First-principles data

formula; space group; case; method; volume [Å³ per atom]; measured
LiCuCrF₆ (lithium copper chromium fluoride); C2/c, No. 15; -; r2SCAN+U; 10.5; -
Au1 Cd1 Cu1 Sn1 Te4; I-4, No. 82; -; SCAN+rVV10; 30.6; -
At1 Ca2 N2; C2/c, No. 15; -; r2SCAN; 21.2; -
C4H8CuN2O6; P21/c; -; r2SCAN+U+rVV10; 10.3; volume = 10.68 Å³/atom (298 K, diffraction)
Hf₃Ni₂Pd₂As₄ (hafnium nickel palladium arsenide); Pm, No. 6; -; r2SCAN; 17.0; -
LaGd₂CuO₆ (lanthanum gadolinium copper oxide); P-1, No. 2; -; r2SCAN+U; 13.7; -
V₃Cu₄ intermetallic; P6/mmm, No. 191; -; vdW-DF-cx; 12.5; -
ordered Ba₁.₅Sr₀.₅CuO₂Se; I4mm, No. 107; -; PBEsol; 18.9; -
Ni8Al15SiO32; Cmm2; -; r2SCAN; 9.2; -
ordered Sn₀.₂Ge₀.₈Se₀.₈Te₀.₂; R3m, No. 160; -1.5% biaxial strain in the (0001) plane; SevenNet-l3i5 (machine-learned potential); 25.6; -
NiPt; Pmma; at 3 GPa; PBEsol; 12.7; -
Cr3Si; Pm-3n; -; PBEsol; 11.1; volume = 11.81 Å³/atom (diffraction)